First-principles data

We ran r2SCAN+U on SnNiF₄ (space group P1̄, no. 2) and found that its net moment is 0.00 μB per atom.
When PuNaKSe₃ (space group P2₁/m, no. 11) is calculated with r2SCAN+rVV10, the net moment is 0.67 μB per atom.
Measurements on unstrained Fe0.25Co0.25Ni0.25Pt0.25 (alloy, Fm-3m) find a saturation moment per atom of 1.464 μB (magnetization isotherm at 50 K). When NiPtCoFe (space group Pmmm, no. 47) (+1.5% uniaxial strain along [010], other dimensions held) is calculated with DFT (PBEsol), the net moment is 1.40 μB per atom.
When Pb₄Mn (space group Fmmm, no. 69) is calculated with DFT (PBEsol) (remark: not the ground state), the net moment is 0.00 μB per atom.
When Co₅Ir₃ (space group Pmm2, no. 25) is calculated with r2SCAN meta-GGA, the net moment is 1.31 μB per atom.
When GaAgTe₂ (space group P4̄m2, no. 115) is calculated with r2SCAN+rVV10, the net moment is 0.00 μB per atom.
When InSc₂S (space group P6₃/mmc, no. 194) is calculated with r2SCAN+rVV10, the net moment is 0.00 μB per atom.
We ran r2SCAN meta-GGA on InNi₄ (space group I4/m, no. 87) and found that its net moment is 0.32 μB per atom.
We ran r2SCAN meta-GGA on GaZn₂LiO₄ (space group I4̄2m, no. 121) and found that its net moment is 0.00 μB per atom.
We ran r2SCAN+rVV10 on pyrochlore Hf₂Gd₂O₇ and found that its net moment is 0.00 μB per atom.
When YbCr2Si2 (space group I4/mmm) is calculated with DFT-LDA (remark: 4f moments left out), the net moment is 0.04 μB per atom.
We ran r2SCAN+U on Fe₅O₇ (space group Cm, no. 8) and found that its net moment is 0.33 μB per atom.
When Pb₃Ti₅ (space group Cmcm, no. 63) is calculated with r2SCAN meta-GGA, the net moment is 0.00 μB per atom.
We ran r2SCAN+U+rVV10 on RbMnO₂Cl₃ (space group Pcca, no. 54) and found that its net moment is 0.00 μB per atom.
When VRh2Ga (space group I4/mmm) is calculated with HISS, the net moment is 0.36 μB per atom.
We ran r2SCAN meta-GGA on HfTi2N3 (space group P-3m1) and found that its net moment is 0.00 μB per atom.